{"formula": "ordered Ge₀.₄Si₀.₆", "sg": "C2/m", "case": "Ga_Ge (next to 1 Ge and 3 Si), 1 in 12", "xc": "SevenNet-l3i5 (machine-learned potential)", "substitution energy [eV]": 0.13}
{"formula": "Hf₄B₄Bi₃", "sg": "P3m1", "case": "no spin", "xc": "r2SCAN+rVV10", "volume [Å³ per atom]": 17.1}
{"formula": "Cu", "sg": "Fm-3m", "case": "at 4.5 GPa", "xc": "PW91", "volume [Å³ per atom]": 11.7, "expt.": "Cu (Fm-3m) at ambient pressure: volume = 11.81 Å³/atom (diffraction)"}
{"formula": "strontium ruthenium arsenide SrRu₂As₂", "sg": "I4/mmm", "xc": "GGA-PBEsol", "resistivity at 300 K [μΩ cm]": 37.5}
{"formula": "AlIn₂N₂P", "sg": "I4̄m2", "xc": "rSCAN", "remark": "doubtful", "density of states within about 0.2 eV of the Fermi level [states/eV per atom]": 0.022}
{"formula": "SnSSe", "sg": "P2₁/m", "case": "2D sheet, 1 layer", "xc": "PET-OMAD-S+D3(BJ) (machine-learned potential)", "cleavage energy [J/m²]": 0.53}
{"formula": "Li₂AgGeO₄", "sg": "P4/nmm", "xc": "r²SCAN", "largest atomic moment [μB]": 0.39, "magnetisation [T]": 0.00, "size of the spin polarisation at Fermi level [%]": 0.0, "lead of parallel spins over the best other order [meV per magnetic atom]": -18}
{"formula": "Sr₂SeO", "sg": "P4/mmm", "xc": "WC", "volume [Å³ per atom]": 24.2}
{"formula": "Na₆HCl₃", "sg": "P4mm", "xc": "r2SCAN+rVV10", "density [g/cm³]": 1.73, "energy above competing phases [meV/atom]": 73, "cohesive energy [eV/atom]": 2.59, "states at Fermi level [per eV per atom]": 0.16}
{"formula": "ordered PbTe₀.₂₅Se₀.₇₅", "sg": "Pm3̄m", "xc": "PET-OMAD-S (machine-learned potential)", "shear modulus (Hill average) [GPa]": 21.16, "Young's modulus (Hill average) [GPa]": 55.09, "energy of mixing from PbSe and PbTe in the Fm-3m structure [meV/atom]": 24.55, "Poisson's ratio (Hill average)": 0.301, "longitudinal speed of sound in a polycrystal [km/s]": 2.995, "transverse speed of sound in a polycrystal [km/s]": 1.597}
{"formula": "intermetallic SrHgPb", "sg": "P6₃mc", "xc": "r²SCAN", "density [g/cm³]": 8.99, "energy above competing phases [meV/atom]": -42, "cohesive energy [eV/atom]": 2.28, "states at Fermi level [per eV per atom]": 0.12}
{"formula": "ordered Sn₀.₅Ge₀.₅O₂", "sg": "Cmmm", "case": "+2.25% shear strain between [100] and [001]", "xc": "MACE-MPA-0 (machine-learned potential)", "lowest optical phonon at the zone centre (negative if imaginary) [cm⁻¹]": 123.4}
{"formula": "ordered Mg₂Si₀.₅Ge₀.₅", "sg": "P4/mmm", "xc": "PET-OMAD-S (machine-learned potential)", "shear modulus (Hill average) [GPa]": 38.74, "Young's modulus (Hill average) [GPa]": 92.67, "highest zone-centre vibration of the computed cell [cm⁻¹]": 315.0, "energy of mixing from Mg2Si and Mg2Ge in the Fm-3m structure [meV/atom]": 0.452, "Poisson's ratio (Hill average)": 0.196, "longitudinal speed of sound in a polycrystal [km/s]": 6.303}
{"formula": "yttrium gallium nitride YGaN₂", "sg": "P4̄m2", "case": "-0.75% biaxial strain in the (110) plane", "xc": "GGA-PBEsol", "mean electron effective mass [electron masses]": 0.22}
{"formula": "BiSbSeTe₂", "sg": "C2/m", "case": "2D sheet, 2 layers", "xc": "PBE+D3(BJ)", "cleavage energy [J/m²]": 0.43}
{"formula": "KCo4O8", "sg": "I4/m", "xc": "r²SCAN", "density [g/cm³]": 5.32, "energy above competing phases [meV/atom]": -46, "cohesive energy [eV/atom]": 4.63, "states at Fermi level [per eV per atom]": 0.17}